Computed values

Calculations on Zr2CN (space group R-3m) with DFT (r2SCAN) yield a bulk elastic modulus of 247 GPa.
Calculations on CsCuSe (space group P6₃/mmc) with DFT-PBEsol yield a bulk elastic modulus of 39 GPa.
Experimentally, Li2O2 (P63/mmc) has a bulk modulus of 94.77 GPa (powder, synchrotron XRD in a diamond anvil cell to 57 GPa). With DFT (r2SCAN), we obtain for Li₂O₂ (space group P6̄2m) a bulk elastic modulus of 82 GPa.
With r²SCAN+U+rVV10, we obtain for Rb₃Mn₂Br₇ (space group I4/mmm) a bulk elastic modulus of 24 GPa.
Calculations on LiTiPdGa (space group F4̄3m) with BEEF-vdW yield a bulk elastic modulus of 111 GPa.
Calculations on CrHfSe₄ (space group P2/m) with r²SCAN+rVV10 yield a bulk elastic modulus of 41 GPa.
Calculations on full-Heusler LuPd₂Sn with DFT (r2SCAN) yield a bulk elastic modulus of 128 GPa.
In the lab, As (R-3m) shows a bulk modulus of 63.1 GPa (298 K). Calculations on As (space group Cmce) with r²SCAN+rVV10 yield a bulk elastic modulus of 32 GPa.